Simulation summary

Compound	Symmetry	Theory	Result	expt.
Ag4PbSI4	P3m1	HSE06 with spin-orbit coupling	band gap with spin-orbit coupling in HSE06 1.27 eV; spin splitting at the valence edge in HSE06 0.000 meV; Rashba coefficient of the valence edge in HSE06 0.02 eV Å; spin splitting at the conduction edge in HSE06 356 meV; Rashba coefficient of the conduction edge in HSE06 1.99 eV Å; share of the conduction edge's spins on one axis in HSE06 50 %	-
tetragonal bismuth(III) oxyiodide	-	HSE06 with spin-orbit coupling	band gap with spin-orbit coupling in HSE06 1.89 eV; spin splitting at the valence edge in HSE06 0.000 meV; Rashba coefficient of the valence edge in HSE06 0.00 eV Å; spin splitting at the conduction edge in HSE06 0.000 meV; Rashba coefficient of the conduction edge in HSE06 0.00 eV Å; valley splitting of the valence edge in HSE06 0.000 meV	band gap 1.89 eV
monoclinic ordered Sn0.5Ge0.5S	Cm, monoclinic	HSE06 with spin-orbit coupling	band gap with spin-orbit coupling in HSE06 1.58 eV; spin splitting at the valence edge in HSE06 27 meV; spin splitting at the conduction edge in HSE06 1 meV; Rashba coefficient of the conduction edge in HSE06 0.07 eV Å; share of the conduction edge's spins on one axis in HSE06 55 %; overall share of the conduction edge's spins on one axis in HSE06 54 %	-
PbTeO3	R3m	HSE06 with spin-orbit coupling	band gap with spin-orbit coupling in HSE06 2.47 eV; spin splitting at the valence edge in HSE06 23 meV; Rashba coefficient of the valence edge in HSE06 0.43 eV Å; share of the valence edge's spins on one axis in HSE06 50 %; overall share of the valence edge's spins on one axis in HSE06 50 %; spin splitting at the conduction edge in HSE06 6 meV	-
triclinic F12P2Se3Tl2	P1, triclinic	HSE06 with spin-orbit coupling	band gap with spin-orbit coupling in HSE06 2.38 eV; spin splitting at the valence edge in HSE06 247 meV; share of the valence edge's spins on one axis in HSE06 100 %; spin splitting at the conduction edge in HSE06 11 meV; Rashba coefficient of the conduction edge in HSE06 0.37 eV Å	-
chalcopyrite copper aluminium ditelluride	-	HSE06 with spin-orbit coupling	band gap with spin-orbit coupling in HSE06 2.09 eV; split-off energy of the valence edge in HSE06 0.691 eV; spin splitting at the valence edge in HSE06 2 meV; Rashba coefficient of the valence edge in HSE06 0.14 eV Å; share of the valence edge's spins on one axis in HSE06 50 %; overall share of the valence edge's spins on one axis in HSE06 50 %	band gap 2.18 eV (single crystal, 80 K, absorption edge from transmission and reflection)
monoclinic BrI3Ta	Pm, monoclinic	HSE06 with spin-orbit coupling	band gap with spin-orbit coupling in HSE06 1.20 eV; spin splitting at the valence edge in HSE06 31 meV; Rashba coefficient of the valence edge in HSE06 0.62 eV Å; share of the valence edge's spins on one axis in HSE06 94 %; overall share of the valence edge's spins on one axis in HSE06 91 %; spin splitting at the conduction edge in HSE06 0.000 meV	-
monoclinic AgHg2ITe2	Cm, monoclinic	HSE06 with spin-orbit coupling	band gap with spin-orbit coupling in HSE06 0.29 eV; spin splitting at the valence edge in HSE06 36 meV; linear coefficient of the valence edge's spin splitting in HSE06 1.73 eV Å; share of Rashba's pattern in the valence edge's spins in HSE06 85 %; share of the valence edge's spins on one axis in HSE06 85 %; overall share of the valence edge's spins on one axis in HSE06 70 %	-
K2Sn2BiAs	Pmc21	HSE06 with spin-orbit coupling	band gap with spin-orbit coupling in HSE06 0.25 eV; spin splitting at the valence edge in HSE06 156 meV; share of the valence edge's spins on one axis in HSE06 100 %; spin splitting at the conduction edge in HSE06 76 meV	-
tetragonal Na5Te3	I4/m, tetragonal	HSE06 with spin-orbit coupling	band gap with spin-orbit coupling in HSE06 0.13 eV; spin splitting at the valence edge in HSE06 0.000 meV; Rashba coefficient of the valence edge in HSE06 0.00 eV Å; spin splitting at the conduction edge in HSE06 0.000 meV; Rashba coefficient of the conduction edge in HSE06 0.00 eV Å; valley splitting of the valence edge in HSE06 0.000 meV	-
tetragonal Cl4CsHgLi	I-4, tetragonal	HSE06 with spin-orbit coupling	band gap with spin-orbit coupling in HSE06 4.73 eV; spin splitting at the valence edge in HSE06 13 meV; Rashba coefficient of the valence edge in HSE06 0.12 eV Å; share of the valence edge's spins on one axis in HSE06 92 %; overall share of the valence edge's spins on one axis in HSE06 50 %; spin splitting at the conduction edge in HSE06 0.000 meV	-